Computed values

Q: What does HSE06 give for Li₄Al₂Ti₅Nb₄O₂₅ [P1]?
A: The calculated lowest direct bandgap is 3.99 eV.

Q: What does r2SCAN+rVV10 give for BiF₅ (bismuth(V) fluoride) [C2/c]?
A: The calculated lowest direct bandgap is 2.81 eV and the calculated band gap including spin-orbit coupling is 2.85 eV.

Task: estimate the r2SCAN+rVV10 result for K2IF [P4/nmm].
Answer: calculated lowest direct bandgap 4.93 eV and calculated band gap including spin-orbit coupling 4.62 eV

Q: What does HSE06 give for ZnMnAl₄Se₈ [P4̄]?
A: The calculated lowest direct bandgap is 3.31 eV and the calculated band gap including spin-orbit coupling is 3.24 eV.

Task: estimate the HSE06 result for K6MgSi8 [Pa-3].
Answer: calculated lowest direct bandgap 2.60 eV, crystallographic density Dx 1.57 g cm⁻³ and decomposition energy ΔEd (compound minus competing phases) 30 meV/atom

Task: estimate the r2SCAN result for ZnPdScO₄ [C2/c].
Answer: calculated lowest direct bandgap 0.89 eV

Q: What does r2SCAN give for Sr₃YScAs₄ [Pnma]?
A: The calculated lowest direct bandgap is 1.11 eV.

Q: What does HSE06 give for Si2O3Cl2 [I-42d]?
A: The calculated lowest direct bandgap is 7.49 eV.

Measurements on Lu2SiO5 (C2/c) find an optical gap of 6.6 eV (8 K).
Task: estimate the HSE06 result for Lu2SiO5 [P21/c].
Answer: calculated lowest direct bandgap 6.71 eV

Task: estimate the HSE06 result for BaGdAuTe₃ [Cmcm].
Answer: calculated lowest direct bandgap 1.43 eV and calculated band gap including spin-orbit coupling 0.97 eV

Q: What does HSE06 give for CoMn₂O₆ [C2/m]?
A: The calculated lowest direct bandgap is 2.92 eV.

Q: What does r2SCAN+rVV10 give for AsP₃ [Pm]?
A: The calculated lowest direct bandgap is 0.40 eV.